Computed values

At the LDA level, rocksalt tantalum carbide shows an average DOS within approximately ±0.2 eV of the Fermi level of 0.301 states/eV per atom and an average electron speed at the Fermi level of 9.958 10⁵ m/s.

According to r²SCAN+SOC, HfTaCu2 (P-6m2) (on the lattice of TiTaCu2) has an average DOS within approximately ±0.2 eV of the Fermi level of 0.660 states/eV per atom and an average electron speed at the Fermi level of 3.311 10⁵ m/s.

At the r2SCAN level, BaAg₂As₂ (I4/mmm) shows an average DOS within approximately ±0.2 eV of the Fermi level of 0.327 states/eV per atom, a direction-averaged Drude plasma frequency of 2.664 eV, a basal-plane Drude plasma energy ħω_p of 2.505 eV, an intraband plasma frequency ω_p (E ∥ c) of 2.957 eV, a bulk resistivity × MFP, directional mean of 34.12 10⁻¹⁶ Ω m² and a basal-plane ρλ of 42.18 10⁻¹⁶ Ω m².

According to PBEsol, Li₅Cd₂ (R3̄m) has an average DOS within approximately ±0.2 eV of the Fermi level of 0.433 states/eV per atom.

At the WC level, ZrTiC₂ (Pmmn) shows an average DOS within approximately ±0.2 eV of the Fermi level of 0.154 states/eV per atom.

According to PBE, PdTe2 (P-3m1) (-2.4% biaxial strain in the (0001) plane) has an average DOS within approximately ±0.2 eV of the Fermi level of 0.522 states/eV per atom, an average electron speed at the Fermi level of 6.340 10⁵ m/s, a strain energy of 10.39 meV per atom and a mean in-plane stress (negative in compression) of -2.719 GPa.

According to r2SCAN, VAl₂ (P6/mmm) has an average DOS within approximately ±0.2 eV of the Fermi level of 0.905 states/eV per atom, an average electron speed at the Fermi level of 2.450 10⁵ m/s, a direction-averaged Drude plasma frequency of 3.679 eV, a basal-plane Drude plasma energy ħω_p of 3.653 eV, an intraband plasma frequency ω_p (E ∥ c) of 3.731 eV and a bulk resistivity × MFP, directional mean of 11.42 10⁻¹⁶ Ω m².

According to r2SCAN, AlB2-type zirconium diboride (P6/mmm) (pressurized to 2.5 GPa) has an average DOS within approximately ±0.2 eV of the Fermi level of 0.099 states/eV per atom.

At the PBEsol level, the AuSn₃ (1 1 0) surface (P4/mmm) (6.3 Å slab) (remark: doubtful) shows an average DOS within approximately ±0.2 eV of the Fermi level of 0.595 states/eV per atom.

According to PBEsol, Li₂CuSb (P6₃/mmc) has an average DOS within approximately ±0.2 eV of the Fermi level of 0.084 states/eV per atom, a modulus of rigidity (Hill average) of 31.52 GPa, a modulus of elasticity (Hill average) of 77.34 GPa, an elastic stiffness constant C11 of 130.2 GPa, an elastic stiffness constant C12 of 45.15 GPa and an elastic stiffness constant C13 of 8.03 GPa.

According to WC, delta-Al3Ni2 (P-3m1) (+3% uniaxial strain along [0001], other dimensions held) has an average DOS within approximately ±0.2 eV of the Fermi level of 0.264 states/eV per atom.

At the optB86b-vdW level, Ni₃CuIn₂ (P6̄m2) shows an average DOS within approximately ±0.2 eV of the Fermi level of 0.484 states/eV per atom.

According to LDA, B20 PtAl (P213) has an average DOS within approximately ±0.2 eV of the Fermi level of 0.162 states/eV per atom.

According to PBEsol, C11b TaNi₂ has an average DOS within approximately ±0.2 eV of the Fermi level of 0.435 states/eV per atom, an average electron speed at the Fermi level of 4.207 10⁵ m/s, a direction-averaged Drude plasma frequency of 4.239 eV, a basal-plane Drude plasma energy ħω_p of 4.397 eV, an intraband plasma frequency ω_p (E ∥ c) of 3.904 eV and a bulk resistivity × MFP, directional mean of 12.98 10⁻¹⁶ Ω m².

At the LDA level, NbPI (P6̄m2) shows an average DOS within approximately ±0.2 eV of the Fermi level of 0.629 states/eV per atom.

According to r2SCAN, lithium (Li) (Im3̄m) (ε_biax = -1.6% in the (001) plane) has an average DOS within approximately ±0.2 eV of the Fermi level of 0.441 states/eV per atom, an average electron speed at the Fermi level of 9.263 10⁵ m/s, a direction-averaged Drude plasma frequency of 6.951 eV, a basal-plane Drude plasma energy ħω_p of 6.965 eV, an intraband plasma frequency ω_p (E ∥ c) of 6.924 eV and a bulk resistivity × MFP, directional mean of 9.681 10⁻¹⁶ Ω m². Experimentally, unstrained Li (Im-3m) has a plasma energy of 6.4 eV (Drude fit to optical data) and a plasma energy of 6.4 eV (by fitting optical data).

At the PBE level, Mo (Im-3m) shows an average DOS within approximately ±0.2 eV of the Fermi level of 0.632 states/eV per atom, an average electron speed at the Fermi level of 7.822 10⁵ m/s, a modulus of rigidity (Hill average) of 120.5 GPa, a modulus of elasticity (Hill average) of 313.0 GPa, an elastic stiffness constant C11 of 464.1 GPa and an elastic stiffness constant C12 of 157.4 GPa. Experiment gives Mo (Im-3m) a shear modulus of 116 GPa (bcc), a Young's modulus of 343 GPa (bcc), a C11 of 455 GPa (single crystal) and a C12 of 176 GPa (single crystal, 293 K, ultrasonic).

At the LDA level, sodium zinc antimonide (NaZnSb) (P4/nmm) shows an average DOS within approximately ±0.2 eV of the Fermi level of 0.083 states/eV per atom.

According to r2SCAN, MgNiZn (Imma) has an average DOS within approximately ±0.2 eV of the Fermi level of 0.415 states/eV per atom.

According to PBEsol, TaTi₃Si₄ (Pmmm) (-3% uniaxial deformation along [100]) has an average DOS within approximately ±0.2 eV of the Fermi level of 0.568 states/eV per atom, a strain energy of 6.660 meV per atom and a uniaxial normal stress (compression negative) of -5.078 GPa.

According to PBEsol, AgTi3 (I4/mmm) (on the lattice of AgAl3) has an average DOS within approximately ±0.2 eV of the Fermi level of 1.564 states/eV per atom, an average electron speed at the Fermi level of 1.779 10⁵ m/s, a direction-averaged Drude plasma frequency of 3.344 eV, a basal-plane Drude plasma energy ħω_p of 3.463 eV, an intraband plasma frequency ω_p (E ∥ c) of 3.092 eV and a bulk resistivity × MFP, directional mean of 10.24 10⁻¹⁶ Ω m².

According to r2SCAN, In2AlN2As (I-4m2) has an average DOS within approximately ±0.2 eV of the Fermi level of 0.091 states/eV per atom.

At the PBEsol level, palladium sulfide (PdS) (P6₃/mmc) (at the lattice parameters of NiS) shows an average DOS within approximately ±0.2 eV of the Fermi level of 0.361 states/eV per atom, an average electron speed at the Fermi level of 4.707 10⁵ m/s, a direction-averaged Drude plasma frequency of 5.097 eV, a basal-plane Drude plasma energy ħω_p of 4.125 eV, an intraband plasma frequency ω_p (E ∥ c) of 6.626 eV and a bulk resistivity × MFP, directional mean of 12.63 10⁻¹⁶ Ω m².

According to PBE, ZrIrSi₃ (I4mm) (at the lattice parameters of LaIrSi₃) has an average DOS within approximately ±0.2 eV of the Fermi level of 0.488 states/eV per atom.